When Sr2NiIrO6 [Fm-3m] is calculated with r²SCAN+U, the Ni-site μ_spin magnitude (incl. SOC) is 1.72 μB, the Ir-site μ_spin magnitude (incl. SOC) is 1.09 μB and the O-site μ_spin magnitude (incl. SOC) is 0.19 μB.
We ran hybrid DFT (HSE06) on the (001) surface of In2Te [C2/m] (6.2 Å film) (remark: doubtful) and found that its density of electronic states g(E) within roughly 0.2 eV on either side of the Fermi level is 0.343 states/eV per atom.
We ran DFT (r2SCAN) on SrB3O4(OH)3 [P21/c] and found that its occupation n_1s per H atom is 0.4, its VBM-referenced center of mass of the occupied H 1s partial DOS is -5.96 eV, its occupation n_2p per B atom is 1.1, its VBM-referenced center of mass of the occupied B 2p partial DOS is -4.92 eV, its occupation n_2p per O atom is 5.0 and its VBM-referenced center of mass of the occupied O 2p partial DOS is -2.78 eV.
We ran r²SCAN+SOC on a neutral carbon vacancy (next to 3 Hf and 3 Ti) in TiHf2C2N [P3m1] (24-atom cell) and found that its density of electronic states g(E) within roughly 0.4 eV on either side of the Fermi level is 0.256 states/eV per atom.
We ran r²SCAN+rVV10 on Ba2CePaS6 [P21/c] and found that its Pa–S nearest-neighbor distance is 2.63 Å, its Ce–S nearest-neighbor distance is 2.80 Å and its Ba–S nearest-neighbor distance is 3.14 Å.
When CeDyS3 [P21/m] is calculated with DFT (r2SCAN), the net moment μ_net not counting the dysprosium 4f electrons is 1 μB per formula unit and the μ0M excluding Dy 4f moments is 0.099 T.
When antimony at the tin position in ordered MgSn0.5Si0.5P2 [I-4] is calculated with r²SCAN with HSE06 band edges, the E_ZPL (hole capture, initial charge 0) is 1.69 eV, the reorganisation energy λ for hole capture by a centre of charge 0 is 0.26 eV, the mean energy of the phonons coupled to hole capture by a centre of charge 0 is 36 meV, the lower bound on the electron–phonon coupling strength (Huang–Rhys S) for hole capture at defect charge 0 is 7.3, the classical energy barrier for hole capture by multiphonon emission at charge 0 is 1.94 eV and the free-to-bound emission peak (radiative hole capture, initial q = 0) is 1.43 eV.
We ran DFT (r2SCAN) on Ca2Cr2N3 [C2/m] and found that its elastic tensor component C11 is 222 GPa, its elastic tensor component C12 is 65.5 GPa, its elastic tensor component C13 is 69.1 GPa, its elastic tensor component C22 is 189 GPa, its elastic tensor component C23 is 66.7 GPa and its elastic tensor component C33 is 229 GPa.
We ran r²SCAN with HSE06 band edges on interstitial oxygen in SrZrO3 [Pnma] and found that its ZPL of the conduction-band-to-defect transition (initial charge state -1) is 2.72 eV, its lattice relaxation energy for electron capture by the -1 charge state is 1.71 eV, its mean phonon energy of the q → q − 1 electron-capture transition with q = -1 is 72 meV, its Huang–Rhys factor (lower bound) for electron capture in the -1 charge state is 23.7, its classical barrier for nonradiative electron capture in the -1 charge state is 0.15 eV and its emission peak energy for radiative electron capture in charge state -1 is 1.01 eV.
We ran DFT (r2SCAN) on BaMg4Ga2 [Cmmm] and found that its reflectance at 450 nm is 60 %, its reflectance at 550 nm is 63 %, its reflectance at 633 nm is 63 % and its reflectance at 650 nm is 62 %.
We ran r²SCAN with HSE06 band edges on nitrogen at the oxygen position in BaCa2Si3O9 [P-1] (site 2i at 0.14 0.86 0.35, in the growth that favours it most) and found that its defect formation enthalpy with the Fermi energy at midgap is 1.02 eV.
We ran DFT (PBEsol) on a (100)-oriented NbVN2 surface [Imm2] (8.5 Å film) and found that its electron work function is 4.04 eV.
When the (100) surface of TmNiBi [F-43m] (ending in half a plane of Ni over TmBi) is calculated with DFT (r2SCAN), the γ_surf is 1.26 J/m².
When Ru2CuAl3 [P3m1] is calculated with hybrid DFT (HSE06), the density of electronic states g(E) within roughly 0.2 eV on either side of the Fermi level is 0.464 states/eV per atom.
Measurements on MgSiN2 (Pna21) find a Debye temperature of 900 K (polycrystal, from elastic constants). We ran DFT (r2SCAN) on chalcopyrite MgSiN2 [I-42d] and found that its phonon cutoff frequency is 1014 cm⁻¹, its highest zone-center longitudinal optical phonon frequency is 1014 cm⁻¹, its mean phonon frequency is 530 cm⁻¹, its first-moment Debye temperature is 1017 K, its largest gap in the phonon spectrum is 19 cm⁻¹ and its zero-point energy is 98.6 meV/atom.
We ran r²SCAN+U+rVV10 on RbCuCoCl5 [P1] and found that its convex hull distance ΔE_hull is 51 meV/atom and its mass density is 3.22 g/cm^3.
When MnRhZrO5 [P-1] is calculated with r²SCAN+U, the mass density is 6.25 g/cm^3, the formation energy ΔEcp relative to the most competing phases is 37 meV/atom and the DOS at the Fermi level is 0.11 per eV per atom.
We ran DFT (r2SCAN) on YNiSn [P-62m] and found that its bulk modulus B is 101 GPa.
We ran DFT (r2SCAN) on Rb2SiTe3O12 [R-3m] and found that its principal EFG component Vzz at the Te site is -16.3 ×10²¹ V/m² and its tellurium electric field gradient (EFG) asymmetry parameter is 0.14.
We ran hybrid DFT (HSE06) on Rb2AgFeF6 [Fm-3m] and found that its theoretical minimum direct band gap is 3.47 eV.
We ran DFT (r2SCAN) on Hf2Zn3In3 [Pmmm] and found that its bulk modulus B is 102 GPa.
When S vacancy in AgBi2InS5 [Cmc21] (site 4a at 0 0.43 0.93, in the growth that favours it most) is calculated with r²SCAN with HSE06 band edges, the defect formation enthalpy with the Fermi energy at midgap is 0.74 eV.
We ran hybrid DFT (HSE06) on Ga on Sn's site next to N on O's site in rutile SnO2 [P42/mnm] (remark: Ga_Sn–N_O(+3) has rearranged away from the named sites) and found that its association energy (Fermi level in the middle of the gap, isolated defects minus complex) is 1.31 eV.
We ran r²SCAN+U on the (2-21) surface of Ni9O10 [P-1] (ending in O over Ni9O8, from the bulk band edges) and found that its VBM depth below vacuum is 5.30 eV.